formula	space group	case	theory	result	measured
rock-salt burnt lime	Fm-3m, #225	(001) in-plane biaxial strain of +1.2%	PET-MAD-S 1.6 (machine-learned potential)	mean atomic volume 14.1 Å³ per atom	unstrained CaO (Fm-3m): volume 13.95 Å³/atom (298 K, diffraction)
argentous fluoride (AgF)	P63/mmc, #194	-	r2SCAN+rVV10	magnetization M 0.00 Bohr magnetons per atom	-
LaRuBN	P4/nmm, #129	-	PBEsol with the coupling to phonons	Sommerfeld constant γ 7.61 mJ/(mol K²)	-
NaBO2	P21/c	-	r2SCAN	ΔE_f -2.40 eV/atom	NaBO2 (R-3c): formation enthalpy -977 kJ/mol (298 K)
KPb2Se2Br	I4/mmm, #139	-	optB86b-vdW	calculated density 6.13 g/cm^3; energy above the convex hull of competing phases 45 meV/atom	-
ordered Mg0.5Zn0.5O	R3m, #160	uniaxially strained by +0.75% along [11-20]	PET-OMat-S (machine-learned potential)	mean atomic volume 12.3 Å³ per atom	-
C54-titanium disilicide	-	-	r2SCAN	mean atomic volume 14.0 Å³ per atom	volume 14.14 Å³/atom (diffraction)
CsCr5Te4S4	C2/m, #12	-	PBE	magnetization M 0.21 Bohr magnetons per atom	-
cubic barium metastannate	Pm-3m, #221	-	PBE	Voigt-Reuss-Hill Poisson ratio ν_VRH 0.206; isotropic aggregate V_P 5.920 km/s; shear sound speed (polycrystalline) 3.601 km/s; θ_D from elastic constants 479.7 K	Poisson's ratio 0.22 (cubic, ceramic, 298 K, about 95% dense, derived from measured E and G), longitudinal speed of sound 6373 m/s (ceramic, 95% dense, ultrasonic pulse-echo), transverse speed of sound 3814 m/s (cubic, ceramic, ultrasonic pulse-echo), Debye temperature 522 K (cubic, ceramic, from elastic constants)
lanthanum hafnium oxide La2Hf4O11	Cm, #8	-	r2SCAN	mean atomic volume 12.8 Å³ per atom	-
molybdenum dioxydifluoride (MoO2F2)	Cmcm, #63	-	r2SCAN+rVV10	ΔE_f -2.45 eV/atom	MoO2F2 (phase not stated): formation enthalpy -1200 kJ/mol (298 K)
lead tantalum vanadium oxide PbTa2V2O11	R-3m, #166	-	r2SCAN	calculated band gap E_g 3.10 eV	PbTa2V2O11 (Cm): band gap 2.24 eV (powder, UV-vis diffuse reflectance)
strontium platinum silicide SrPtSi	P21/c, #14	-	r2SCAN	calculated density 7.49 g/cm^3; energy above the convex hull of competing phases 80 meV/atom; atomisation energy per atom 5.06 eV/atom; N(E_F) 0.24 per eV per atom	-
thallium palladium selenide Tl2PdSe2	Cmcm, #63	-	r2SCAN+rVV10	magnetization M 0.00 Bohr magnetons per atom	-
YIrGa	Pnma	-	r2SCAN	mean atomic volume 18.9 Å³ per atom	-
Na2Al2Ti2O7	P1	-	r2SCAN+U	largest local moment 0.69 μB; magnetization 0.16 T; FM stabilisation energy against the most favourable competing order 0.0 meV per magnetic atom	-
α-diplatinum silicide	-	at 3 gigapascals	PBE	mean atomic volume 15.7 Å³ per atom	Pt2Si (I4/mmm) at ambient pressure: volume 15.49 Å³/atom (diffraction)
GeSb2Se4	R-3m, #166	-	r2SCAN+rVV10	m*_max (electrons and holes, all directions) 0.43 m_e	-
Zr3GeO8	I-42m	-	DD-r2SCANH with spin-orbit coupling	DD-r2SCANH minimum direct gap minus fundamental gap 0.19 eV	-
BiVP2Br2	Pm, #6	-	HSEsol	largest on-site spin moment 1.220 μB	-
lanthanum scandium oxide (LaScO3)	R3c, #161	-	an independent-particle absorption spectrum (r2SCAN, shifted to HSE06's gap)	E(α = 1 μm⁻¹) 6.05 eV; ion-clamped dielectric constant within the independent-particle approximation (IPA) 4.23; spread of the absorption onset energy E_onset between polarisations 0.16 eV; linear absorption coefficient at a wavelength of 589 nm 0.00 per μm; Δn(589 nm) 0.079; calculated energy of the absorption threshold above the fundamental gap 0.18 eV	-
ordered W0.4Mo0.6S2	Cm, #8	-	r2SCAN+rVV10	calculated density 5.98 g/cm^3; energy above the convex hull of competing phases -2 meV/atom; atomisation energy per atom 5.33 eV/atom	-
sodium niobium sulfide NaNbS2	R3m, #160	-	r2SCAN+rVV10, averaged at 300 K	average hole effective mass 0.66 m_e	-
vanadium tungsten phosphide VWP2	P63/mmc, #194	-	r2SCAN	ΔE_f -0.71 eV/atom	-
Co3NiSi8	Cmmm	+1.5% uniaxial strain along [100]	revPBE	mean density of states in a window of roughly ±0.4 eV centred on E_F 0.272 states/eV per atom	-
KH2I2	P-4m2, #115	start: HSE06	G0W0 from HSE06	min. E_g^dir (G0W0, HSE06 start) 3.25 eV; excess of the smallest direct quasiparticle bandgap over the fundamental one in one-shot GW from HSE06 0.29 eV	-
potassium tantalum niobium oxide K2TaNbO6	P4/mmm, #123	(001)-plane biaxial strain: +2%, cell clamped out of plane	PBE	calculated band gap E_g 1.53 eV	unstrained KTa0.5Nb0.5O3 (alloy): band gap 3.6 eV
TiAg2Al	P4mm	-	PBEsol	calculated density 7.474 g/cm^3; ⟨d_NN⟩ 2.781 Å; a 2.872 Å; lattice constant c 7.827 Å; average first-shell bond length around the Ag site 2.905 Å	-
double perovskite La2CoFeO6	R-3, #148	-	PBE	magnetization M 0.00 Bohr magnetons per atom	-
titanium copper hydride Ti2CuH2	I4/mmm, #139	-	rev-vdW-DF2	calculated density 5.36 g/cm^3; energy above the convex hull of competing phases 54 meV/atom; N(E_F) 0.69 per eV per atom	-
Li2CeBr2Cl4	C2/m, #12	-	the Bethe-Salpeter equation (on r2SCAN's bands)	BSE-calculated electron–hole binding energy of the lowest-lying spin-singlet exciton 1.332 eV; splitting between the lowest singlet and the lowest bright exciton 543 meV; total oscillator strength of the lowest bright exciton 0.15 per nm³; first bright exciton's oscillator strength in its most strongly absorbed polarisation 0.4 per nm³; ΔE_ST 13.3 meV	-
BaCdO2	Pnma	-	r2SCAN	calculated density 6.91 g/cm^3; energy above the convex hull of competing phases -41 meV/atom; atomisation energy per atom 4.25 eV/atom	-